We ran r²SCAN on Ca2Mg2CuP3 (space group P63/mmc) and found that its mn* parallel to the (001) plane is 0.32 m_e and its electron effective mass along c is 0.86 m_e.
When Sr3Cr2MoO9 (space group P-3m1) is calculated with r²SCAN+U shifted to the HSE06 gap, the real part of the refractive index at 589 nm with the electric field perpendicular to c is 2.61 and the refractive index along the c axis at 589 nm is 2.76.
We ran r²SCAN+rVV10 with HSE06 band edges on Te vacancy in Cd2ZnTe3 (space group Cc) (site 4a at 0.14 0.08 0.38, in the growth that favours it most) (remark: further charges may be stable) and found that its midgap formation energy is 1.83 eV.
We ran HSE06 + SOC on holes in Mg2TaN3 (space group C2/c) and found that its Seebeck coefficient α for a doping density of 1e+18/cm³ at 900 K is 601 uV/K, its Seebeck coefficient α for a doping density of 1e+19/cm³ at 900 K is 404 uV/K, its Seebeck coefficient α for a doping density of 1e+20/cm³ at 900 K is 218 uV/K and its Seebeck coefficient α for a doping density of 1e+21/cm³ at 900 K is 108 uV/K.
We ran r²SCAN+rVV10 on Au(O2)F4 (space group P-1) and found that its effective density of states in the valence band at room temperature is 2.8e+20 per cm³, its splitting between the top valence band and the next same-spin band is 0.08 eV and its energy distance to the opposite-spin VBM is 0.10 eV.
We ran r²SCAN on BiAl2SbO8 (space group Cmmm) (temp. 300 K) and found that its median mean free path of heat-carrying phonons is 78 nm, its median speed of heat-carrying phonons is 3.7 km/s and its median lifetime of heat-carrying phonons is 18 ps.
Experiment gives ErPdSn (Pnma) an ordered moment of 9 μB (for Er, at 1.5 K). When ErPdSn (space group P-62m) is calculated with r²SCAN, the D(E) averaged from about 0.2 eV below to about 0.2 eV above EF is 1.241 states/eV per atom, the spin polarization near the Fermi level is -71.29 % and the max. atomic spin moment ms is 2.826 μB.
When ScVN2 (space group R-3m) (double counting: following, bands: r2scan, kelvin: 600) is calculated with r²SCAN+DMFT at 600 K, the magnetic-ion share of the DMFT DOS at the gap edge where that share is smaller (0 if gapless or if a wide band sets the gap) is 0.00 %.
When Rb2ScSi4O10F (space group I4/m) (temp. 600 K) is calculated with r²SCAN, the third- to second-order force ratio F3/F2 in percent at classical thermal displacements is 19, the four-phonon scattering as a percentage of all scattering of heat-carrying phonons is 30 and the percentage contribution of tunneling to thermal conductivity is 66.
We ran r²SCAN+rVV10 on GeH2SI2 (space group Cmc21) and found that its EFG Vzz (Ge) is 8.43 ×10²¹ V/m², its asymmetry parameter η of the Ge EFG tensor is 0.20, its Ge quadrupolar coupling magnitude is 40.0 MHz, its highest-frequency Ge NQR line is 6.64 MHz, its EFG Vzz (H) is 1.96 ×10²¹ V/m² and its asymmetry parameter η of the H EFG tensor is 0.10.
When C12H8CdN10S2 (space group Aea2) is calculated with r²SCAN+rVV10, the K/μ is 1.94, the vl is 3.62 km/s, the sound velocity vT (shear mode) is 2.00 km/s, the Debye velocity is 2.23 km/s, the T_Debye is 288 K and the minimum phonon thermal conductivity is 0.80 W/(m K).
We ran r²SCAN+rVV10 on LaGeSb (space group Cmcm) and found that its enthalpy of formation is -0.95 eV atom⁻¹.
When NaTaO3 (space group Cmcm) is calculated with r²SCAN, the electron effective mass along c is 0.34 m_e, the electron effective mass along [010] is 0.34 m_e and the conduction-band effective mass along a is 9.1 m_e.
When Mg3SeS2 (space group P-3m1) (temperature: 300) is calculated with r²SCAN, the lattice contribution to the c-axis thermal conductivity at room temperature from Boltzmann transport theory at the r2SCAN level is 5.14 W/(m K).
We ran HSE06 on RbKFe2S4 (space group C2) and found that its calculated Eg^dir is 2.62 eV.
When FeAu2In (space group Pmmm) (+3% uniaxial strain along [100], other dimensions held) is calculated with HSE03, the D(E) averaged from about 0.4 eV below to about 0.4 eV above EF is 0.340 states/eV per atom, the max. atomic spin moment ms is 3.374 μB, the E_strained − E_unstrained is 6.966 meV atom⁻¹ and the uniaxial stress (tension positive) is 3.636 GPa.